Computed values

## CaZnSi (P4/nmm, no. 129)
DFT (PBEsol) results
lowest optical-branch frequency at the BZ center (negative for an imaginary mode): 112.0 cm^-1
ρ_ph(300 K) in the ab plane: 35.66 μΩ cm
electron-phonon coupling constant λ: 0.255
mean free path of electrons at 300 K: 8.922 nm

## Co2Ni3Ag (P4/mmm), -0.75% biaxial strain in the (001) plane
EAM (force field) results
lowest optical-branch frequency at the BZ center (negative for an imaginary mode): 71.49 cm^-1

## YLuO2H2 (P-4m2, no. 115)
DFT (r2SCAN) results
lowest optical-branch frequency at the BZ center (negative for an imaginary mode): 90.32 cm^-1
average ε_∞: 4.491
static refractive index n(0) averaged over directions: 2.119
optical birefringence (extraordinary minus ordinary): 0.002

## O1-NiO2, under uniaxial strain of +0.8% in the [1-100] direction
r2SCAN+D3(BJ) results
lowest optical-branch frequency at the BZ center (negative for an imaginary mode): 528.2 cm^-1

## YVSe4 (I41/amd, no. 141)
PET-OMAD-S (machine-learned potential) results
lowest optical-branch frequency at the BZ center (negative for an imaginary mode): -26.68 cm^-1

## LiZnP (F-43m), -3% biaxial strain in the (111) plane, other dimensions held
DFT (PBEsol) results
lowest optical-branch frequency at the BZ center (negative for an imaginary mode): 250.3 cm^-1

## TiAu2 (I4/mmm, no. 139), under uniaxial strain of +2.4% in the [100] direction
hybrid DFT (HSE06) results
lowest optical-branch frequency at the BZ center (negative for an imaginary mode): 109.9 cm^-1

## Al4N3P (P-43m, no. 215), P = 8 GPa
DFT (r2SCAN) results
lowest optical-branch frequency at the BZ center (negative for an imaginary mode): 254.3 cm^-1
lattice thermal conductivity (κ_xx + κ_yy + κ_zz)/3 at 300 K: 93.73 W/(m K)
mean κ_lat of the monoisotopic crystal at T = 300 K: 93.76 W/(m K)

## YGaF6 (Fm-3m, no. 225), ε_biax = +2% in the (001) plane, all other strains zero
DFT (PBEsol) results
lowest optical-branch frequency at the BZ center (negative for an imaginary mode): 58.37 cm^-1
average ε_∞: 2.067
static refractive index n(0) averaged over directions: 1.438
optical birefringence (extraordinary minus ordinary): -0.004

## Au3Sn6BiSb2 (C2/m, no. 12), under uniaxial strain of +1.5% in the [001] direction
DFT (PBEsol) results
lowest optical-branch frequency at the BZ center (negative for an imaginary mode): 32.53 cm^-1

## Ca4Cu3AuGa2 (Cm, no. 8), ε_biax = +2% in the (001) plane, all other strains zero
PET-MAD-S 1.6 (machine-learned potential) results
lowest optical-branch frequency at the BZ center (negative for an imaginary mode): 56.16 cm^-1

## Y2ZnNi3 (R-3m, no. 166)
HISS results
lowest optical-branch frequency at the BZ center (negative for an imaginary mode): 38.72 cm^-1

## TiCo5 (P-62m, no. 189)
DFT (PBEsol) results
lowest optical-branch frequency at the BZ center (negative for an imaginary mode): 162.1 cm^-1

## Cu2AlBSe4 (I-4, no. 82)
hybrid DFT (HSE06) results
lowest optical-branch frequency at the BZ center (negative for an imaginary mode): 66.33 cm^-1

## LaZn5P (P4/mmm, no. 123)
DFT (PBEsol) results
lowest optical-branch frequency at the BZ center (negative for an imaginary mode): -106.8 cm^-1

## GaSn2 (C2/m, no. 12)
DFT (PBEsol) results
lowest optical-branch frequency at the BZ center (negative for an imaginary mode): 26.95 cm^-1

## wurtzite ZnTe (P63mc, no. 186), +1.2% biaxial strain parallel to (10-10)
DFT (r2SCAN) results
lowest optical-branch frequency at the BZ center (negative for an imaginary mode): 43.67 cm^-1
average ε_∞: 7.681
static refractive index n(0) averaged over directions: 2.771
lab value: unstrained ZnTe (F-43m): electronic permittivity 7.28, refractive index 3.04 (at 600 nm, 293 K, recommended fit to published measurements)

## CsPbO6I (P312), on the lattice of CsGeO6I
PBE0+SOC results
lowest optical-branch frequency at the BZ center (negative for an imaginary mode): 40.72 cm^-1

## RbKAu2Se2 (P-3m1, no. 164)
PET-OMat-S+D3(BJ) (machine-learned potential) results
lowest optical-branch frequency at the BZ center (negative for an imaginary mode): 35.57 cm^-1

## LaScO2 (R-3m), at 12 GPa
hybrid DFT (HSE06) results
lowest optical-branch frequency at the BZ center (negative for an imaginary mode): 140.7 cm^-1

## BeZn2HgTe4 (P-42m, no. 111)
DFT (r2SCAN) results
lowest optical-branch frequency at the BZ center (negative for an imaginary mode): 37.40 cm^-1

## Rb3AsO4 (P63, no. 173)
DFT (PBEsol) results
lowest optical-branch frequency at the BZ center (negative for an imaginary mode): 41.73 cm^-1
average ε_∞: 2.246
static refractive index n(0) averaged over directions: 1.499
optical birefringence (extraordinary minus ordinary): 0.017

## HfAuCu4 (F-43m, no. 216), -1% biaxial strain parallel to (001)
hybrid DFT (HSE06) results
lowest optical-branch frequency at the BZ center (negative for an imaginary mode): 97.29 cm^-1

## Hf3NbPd8 (C2/m, no. 12), at the lattice parameters of NbV3Pd8
PET-MAD-S 1.6 (machine-learned potential) results
lowest optical-branch frequency at the BZ center (negative for an imaginary mode): 97.31 cm^-1

## Be4CdTe5 (I-4m2, no. 119), under uniaxial strain of -1.6% in the [001] direction
PET-OMat-S (machine-learned potential) results
lowest optical-branch frequency at the BZ center (negative for an imaginary mode): 42.08 cm^-1

## Zr4NiPd (I422, no. 97)
DFT (PBEsol) results
lowest optical-branch frequency at the BZ center (negative for an imaginary mode): 115.6 cm^-1

## In2N (P63mc, no. 186)
HSE12 results
lowest optical-branch frequency at the BZ center (negative for an imaginary mode): 36.51 cm^-1

## NbW2Mo9 (Immm), +1.5% biaxial strain in the (010) plane
DFT (PBEsol) results
lowest optical-branch frequency at the BZ center (negative for an imaginary mode): 132.9 cm^-1

## Ba3FeNb2O9 (P-3m1, no. 164)
DFT (PBEsol) results
lowest optical-branch frequency at the BZ center (negative for an imaginary mode): 95.60 cm^-1

## LaLiSTe (R-3m, no. 166)
SevenNet-0 (machine-learned potential) results
lowest optical-branch frequency at the BZ center (negative for an imaginary mode): 48.44 cm^-1

## BaGa2Te4 (Cccm)
DFT (r2SCAN) results
lowest optical-branch frequency at the BZ center (negative for an imaginary mode): 30.38 cm^-1

## ordered Hg0.25Cd0.75O (Pmmm, no. 47)
DFT-LDA results
lowest optical-branch frequency at the BZ center (negative for an imaginary mode): 75.93 cm^-1